Computed values

AsGa7P6 [Cm], substitutional S on the P site (site 4 of 6), 1 out of 12 by OFR2 → calculated largest spacing between adjacent energy levels near the Fermi level 1.415 eV, calculated occupied-unoccupied gap 0.000 eV
ordered W0.5Mo0.5Te2 [Cm], temperature: 600, bands: hse06, carriers: holes, doping: 19 by perturbation theory (r2SCAN) → electronic dielectric constant supplied to AMSET 13.8
BaCa2F6 [C2/m] by r2SCAN meta-GGA → E_hull 98 meV per atom, atomization energy per atom 5.40 eV atom⁻¹, ρ_calc 3.18 g/cm^3
Ge2Ni4Sr [I4/mcm] by r2SCAN meta-GGA → Ni–Ni nearest-neighbor distance 2.36 Å, nearest-neighbour Ni–Ge distance 2.45 Å, nearest-neighbour Sr–Ni distance 2.98 Å
Pt2SiZr [Cmcm] by r2SCAN meta-GGA → average Bader volume of Pt 20.4 Å^3, average Bader volume of Zr 13.0 Å^3, average Bader volume of Si 10.6 Å^3
Al2Pd4YZn [R-3m] by r2SCAN meta-GGA → reflectivity (450 nm) 49 %, reflectivity (550 nm) 61 %, reflectivity (633 nm) 73 %, reflectivity (650 nm) 75 %
CaMo2O4 [Fd-3m] by r2SCAN+U → modulus of rigidity (G) 25.2 GPa, Young's modulus E 71.5 GPa, Poisson's ratio ν 0.42, ρ_calc 5.15 g/cm^3, K 148 GPa, universal elastic anisotropy (A_U) 2.1
Sc6AlN7 [Immm], -1.6% biaxial strain in the (001) plane by HSE06 hybrid DFT → min. optical phonon freq. at Γ (imag. as negative) 135.6 cm-1
B1 lead selenide, Se antisite on the Pb site, at the chemical potential limit most favorable to the defect by r2SCAN+rVV10 with HSE06 band edges (remark: further charges may be stable) → defect formation energy with E_F halfway between the VBM and CBM 0.61 eV
AlCoLa2Mg [P4/mmm] by r2SCAN meta-GGA → lanthanum electric field gradient (V_zz) -6.57 ×10²¹ V/m², lanthanum electric field gradient (EFG) asymmetry parameter 0.88, absolute value of eQV_zz/h at the lanthanum nucleus 32.7 MHz, highest-frequency La NQR line 6.43 MHz, magnesium electric field gradient (V_zz) -0.87 ×10²¹ V/m², magnesium electric field gradient (EFG) asymmetry parameter 0.00
GaAl3N4 [Pmn21] by r2SCAN meta-GGA → calculated nonpolar reference bandgap 3.28 eV
Ir2AuZn4 [Cmmm] by r2SCAN+SOC → E_form -0.26 eV atom⁻¹
Ag4Au3In [C2/m] by r2SCAN meta-GGA → CIELAB lightness L* 91, a* coordinate in CIELAB color space 1, b* 13, C*_ab 13
BaGaMgPd [R3m] by r2SCAN meta-GGA → dip position in the reflection spectrum 440 nm, reflectivity at the bottom of the spectral dip 25 %
Mg2Mn2O9Ta2 [P-3c1] by r2SCAN+U → vibrational free energy at 50 K 67 meV per atom, vibrational free energy at 100 K 65 meV per atom, vibrational free energy at 200 K 57 meV per atom, vibrational free energy at 298 K 42 meV per atom, vibrational free energy at 600 K -42 meV per atom, vibrational free energy at 1000 K -209 meV per atom
rutile-type CaBr2 [P42/mnm] by r2SCAN+rVV10 → absolute value of eQV_zz/h at the bromine nucleus 79.7 MHz, highest-frequency Br NQR line 41.3 MHz [measured: CaBr2 (Pnnm): quadrupole coupling 75.1 MHz (for Br, for ⁷⁹Br, by solid-state NMR)]
Br6CaNaPu [P-31c] by r2SCAN+U → calculated lowest direct bandgap 2.01 eV, calculated energy gap including spin-orbit interaction 1.86 eV
InLa2Te [Cmcm] by r2SCAN+rVV10 → Fermi-level density of states g(E_F) in the presence of SOC 0.60 per eV per atom
DyP [Fm-3m] by HSE06 hybrid DFT (remark: 4f levels left out) → calculated energy gap 0.00 eV
CeAu2Cl6 [C2/c] by r2SCAN+rVV10 → μ_0M_s 0.006 T, spin polarization P at the Fermi energy 55 %
CsMo6Se7 [R-3] by r2SCAN meta-GGA → nearest-neighbour Mo–Se distance 2.53 Å, nearest-neighbour Cs–Se distance 3.64 Å
trechmannite (AgAsS2) by r2SCAN meta-GGA → C11 68.8 GPa, C12 30.4 GPa, C13 26.5 GPa, C33 27.9 GPa, C44 14.2 GPa, C14 1.7 GPa
Al5CuPdSr [Imm2] by r2SCAN meta-GGA → modulus of rigidity (G) 56.6 GPa, Young's modulus E 139 GPa, Poisson's ratio ν 0.22, ρ_calc 4.43 g/cm^3, K 83.3 GPa, universal elastic anisotropy (A_U) 0.08
GaPdY [Pnma], (001) surface plane, top layer Y, then Pd by r2SCAN meta-GGA → outward relaxation of surface Y atoms relative to the slab center -0.26 Å
AuBiS2 [R-3m], under biaxial strain of -1.5% in the (0001) plane by N12 → min. optical phonon freq. at Γ (imag. as negative) 40.68 cm-1, average ε_∞ 8.889, mean long-wavelength refractive index 2.981
ordered In0.75Al0.25Sb [P-43m] by r2SCAN+rVV10 → ρ_calc 5.37 g/cm^3, formation energy with respect to competing phases 6 meV per atom, atomization energy per atom 3.06 eV atom⁻¹
Pb2H7NS [Cc] by HSE06 hybrid DFT → electron effective mass 0.34 m₀
γ-stannous fluoride, p-type carriers by r2SCAN with spin–orbit coupling → peak τ-scaled power factor σS²/τ at room temperature 5.0 ×10¹⁰ W/(m K² s), peak τ-scaled power factor σS²/τ at 600 K 14 ×10¹⁰ W/(m K² s), peak τ-scaled power factor σS²/τ at 900 K 24 ×10¹⁰ W/(m K² s)
AlInMgO4 [R3m] by MACE-MPA-0 (machine-learned potential) → V/N 11.5 Å³/atom
GaMn3V2 [Cmmm] by r2SCAN, from the optical spectrum → Drude plasma energy ħω_p 3.81 eV
AsInNi6 [P4/mmm] by r2SCAN meta-GGA → calculated energy gap 0.00 eV
ZrRuSb [F-43m] by r2SCAN meta-GGA → rms atomic displacement of zirconium per Cartesian direction at 298 K 0.085 Å, rms atomic displacement of ruthenium per Cartesian direction at 298 K 0.078 Å, rms atomic displacement of antimony per Cartesian direction at 298 K 0.077 Å